Simulation summary

Ta2Pd9Au [P4/mmm] was studied in r²SCAN, where its interband ε2 (3 eV) equals 23 and its interband ε2 (5 eV) equals 7.0. AgAl2Ta [P4/mmm] was studied in r²SCAN, where its wavelength (dip in reflectance) equals 620 nm and its reflectance (dip in reflectance) equals 43 %. a Ti3InN(110) [Pm-3m]/La2SiO5(010) [P2_1/c] stack was studied in r2SCAN+rVV10, where its shortest distance across equals 1.92 Å and its interface dipole equals 1.72 eV. AlMnO3 [P-1] was studied in r2SCAN+U, where its rms displacement along one axis at 298 K (Mn) equals 0.058 Å, its rms displacement along one axis at 298 K (Al) equals 0.058 Å and its rms displacement along one axis at 298 K (O) equals 0.065 Å. Al2CaGe2Sr2 [Immm] was studied in r²SCAN, where its colour CIELAB (L*) equals 73, its colour CIELAB (a*) equals -1, its colour CIELAB (b*) equals -1 and its colour CIELAB (C*) equals 1. Within r²SCAN, Pt9Sn2Ge [P4/mmm] is found to have a field gradient Vzz (Sn) of 0.86 ×10²¹ V/m², a field gradient's asymmetry (Sn) of 0.00, a field gradient Vzz (Ge) of -1.30 ×10²¹ V/m², a field gradient's asymmetry (Ge) of 0.00, a quadrupole coupling size (Ge) of 6.16 MHz and a highest NQR line (Ge) of 1.03 MHz. ordered In0.25Ga0.625Al0.125As [P3m1] (with the lattice vectors of In2Ga5AlP8) was studied in HSE, where its calculated smallest direct gap equals 1.064 eV. BiMnSe2Cl [C2/m] was studied in r2SCAN+rVV10, where its distance to the next valence band of its spin equals 0.16 eV. Within r²SCAN, Co2IrNi8 [C2/m] is found to have a log moment slope with log volume of 0.67 and a hydrostatic bulk modulus of 229 GPa. Ba2F5Ga3O16Te6 [P4/mbm] was studied in r²SCAN, where its field gradient Vzz (Ba) equals 9.20 ×10²¹ V/m², its field gradient's asymmetry (Ba) equals 0.47, its quadrupole coupling size (Ba) equals 52.5 MHz and its highest NQR line (Ba) equals 27.2 MHz. La4Mg3Rh2 [P2/m] was studied in r²SCAN, where its absorption of a small sphere in water (400 to 700 nm) equals 21 μm²/μm³ and its absorption of a small sphere in water (700 to 1350 nm) equals 5.9 μm²/μm³. Li2Mg3NpS6 [C2/m] was studied in r²SCAN, where its electron mass (normal to the ab plane) equals 5.7 m_e, its electron mass (along b) equals 10 m_e and its electron mass (along a) equals 24 m_e. ZrNbGaC [P-6m2] (P-6m2 order with 0% unlike pairs) was studied in r2SCAN+rVV10, where its calculated band gap equals 0.00 eV. Within r2SCAN with spin–orbit coupling, negative charge carriers (e⁻) in BCuSSe [I2_12_12_1] is found to have a highest power factor over relaxation time (300 K) of 8.3 ×10¹⁰ W/(m K² s), a highest power factor over relaxation time (600 K) of 23 ×10¹⁰ W/(m K² s) and a highest power factor over relaxation time (900 K) of 41 ×10¹⁰ W/(m K² s). Within DFT-LDA, AlGe2La [P-3m1] is found to have a formation energy of -0.59 eV/atom. Within r²SCAN, TaW [Cm] is found to have a resistivity times mean free path along worst axis of 12.5 ×10⁻¹⁶ Ω m². Bi2EuS4 [Pnma] was studied in r²SCAN, where its bulk over shear modulus equals 2.03, its longitudinal sound speed equals 3.78 km/s, its transverse sound speed equals 2.06 km/s, its mean sound speed equals 2.30 km/s, its Debye temperature equals 234 K and its minimum lattice thermal conductivity equals 0.52 W/(m K). CdNi4Sc [F-43m] was studied in SCAN, where its volume equals 13.0 Å³/atom. Er3Ge13Os4 [Pm-3n] was studied in r²SCAN, where its nearest neighbours (Os–Ge) equals 2.48 Å, its nearest neighbours (Ge–Ge) equals 2.58 Å and its nearest neighbours (Er–Ge) equals 3.17 Å. Within r²SCAN, AlNi12Ti3 [Im-3m] is found to have a density of 8.06 g/cm³, an energy above competing phases of 4 meV/atom, a cohesive energy of 5.05 eV/atom and a states at Fermi level of 0.42 per eV per atom. Within r2SCAN with spin–orbit coupling, CoFePt3 [P2_1/m] is found to have an orbital moments (spins along b, Co) of 0.050 μB. Y7Pd2Se2 [Imm2] was studied in r²SCAN, where its electrons per atom (filled shells, Y 4d) equals 2.0, its band centre from the Fermi level (filled shells, Y 4d) equals -1.85 eV, its electrons per atom (filled shells, Pd 4d) equals 9.2, its band centre from the Fermi level (filled shells, Pd 4d) equals -3.62 eV, its electrons per atom (filled shells, Se 4p) equals 4.7 and its band centre from the Fermi level (filled shells, Se 4p) equals -4.72 eV. When O2Pt (P-3m1) is measured, the band gap is 1.8 eV (nanostructure, quoted from Jin et al.). Within GGA-PBEsol, the (001) pyrite-type O2Pt surface (4.9 Å thick film) is found to have a calculated band gap of 0.00 eV. Within r2SCAN+rVV10, B3NaS5 [Pna2_1] is found to have a magnetic moment of 0.00 μB/atom. AgGa4Mg3 [Immm] was studied in r²SCAN, where its plasma frequency equals 7.24 eV, its rms Fermi velocity equals 11.2 ×10⁵ m/s, its resistivity times mean free path equals 11.3 ×10⁻¹⁶ Ω m², its lowest plasma frequency equals 5.05 eV, its highest plasma frequency equals 8.17 eV and its resistivity times mean free path along best axis equals 9.11 ×10⁻¹⁶ Ω m². FeGa6Ge6Tb4 [Im-3m] was studied in r²SCAN, where its shear modulus equals 39.8 GPa, its Young's modulus equals 103 GPa, its Poisson ratio equals 0.29, its density equals 8.09 g/cm³, its hydrostatic bulk modulus equals 82.8 GPa and its universal anisotropy index equals 0.14. Within r²SCAN, GaMn2Pd4Sb [R-3m] is found to have a resistivity times mean free path along worst axis of 20.0 ×10⁻¹⁶ Ω m² and a spin polarisation of current of 24 %. Within PBEsol+DMFT, Co3RhZr4 [P4/mmm] is found to have a calculated band gap of 0.00 eV. Within r2SCAN+rVV10, KSn(SO4)F [P-1] is found to have a density of 3.58 g/cm³, an energy above competing phases of 71 meV/atom and a cohesive energy of 4.39 eV/atom. LaCu2CmO4 [P-3m1] was studied in r²SCAN, where its volume equals 17.5 Å³/atom. Fe2MoSi [P4/mmm] was studied in r²SCAN, where its resistivity times mean free path along worst axis equals 32.2 ×10⁻¹⁶ Ω m². Sulfur substituting for oxygen (S_O) in pyrite-type O2Sn was studied in DD-RSH-CAM (remark: further charges may be stable), where its transition level above valence band (+4/+2) equals 2.07 eV, its transition level below conduction band (+4/+2) equals 1.36 eV, its transition level above valence band (+2/0) equals 2.94 eV and its transition level below conduction band (+2/0) equals 0.48 eV.